Crystal	Symmetry	Case	Functional	Remark	Result	measured
Sr2YMnS5	Cmc21	-	r²SCAN	-	nearest neighbours (Mn–S) 2.21 Å; nearest neighbours (Y–S) 2.62 Å; nearest neighbours (Sr–S) 2.99 Å	-
rock-salt yttrium(III) nitride	#225	+0.75% uniaxial strain along [001]	r²SCAN	-	energy relative to the unstrained cell 0.746 meV/atom; uniaxial stress, positive in tension 2.151 GPa	-
trigonal TiMoSeTe3	#156	-	rVV10	-	lowest optical phonon at the zone centre (negative if imaginary) 20.19 cm⁻¹	-
trigonal SnMo3Se2Te6	#156	-	r2SCAN+rVV10	-	formation energy -0.26 eV/atom	-
monoclinic zirconium pyrovanadate	#15	-	r²SCAN	-	volume 20.2 Å³/atom	-
rhombohedral scandium sesquioxide	#167	N_{i}	r²SCAN	-	binding energy of one added N atom -4.58 eV; volume that one added N atom takes up 6.5 Å³; change of the cell's net moment with one N atom added 1 μB	-
tetragonal Zr2MnRh	#123	-	r²SCAN	metallic, and in good metals electrons carry most of the heat	bulk over shear modulus 2.68; longitudinal sound speed 4.70 km/s; transverse sound speed 2.34 km/s; mean sound speed 2.63 km/s; Debye temperature 299 K; minimum lattice thermal conductivity 0.76 W/(m K)	-
Cu2SnSe2Br2	R-3m	-	r²SCAN	-	density 5.35 g/cm³; cohesive energy 3.05 eV/atom	-
orthorhombic In3AlCl6	#36	-	r2SCAN+rVV10	-	energy above hull 42 meV/atom; cohesive energy 3.28 eV/atom; density 3.12 g/cm³	-
triclinic C10H7F2N3O	#2	-	r2SCAN+rVV10	-	mean Bader charge (C) 0.46 e; mean Bader charge (H) 0.12 e; mean Bader charge (O) -1.19 e; mean Bader charge (N) -0.96 e; mean Bader charge (F) -0.69 e	-
half-Heusler NbIrSn (110) surface	-	-	r²SCAN	-	surface energy 2.20 J/m2	-
wurtzite gallium monoarsenide	#186	+4.5% shear strain between [0001] and [11-20]	PET-MAD-S 1.6 (machine-learned potential)	without LO-TO splitting	highest zone-center phonon frequency 262 cm-1	GaAs (P63mc): highest zone-centre phonon = 267 cm⁻¹ (nanostructure, Raman scattering at room temperature)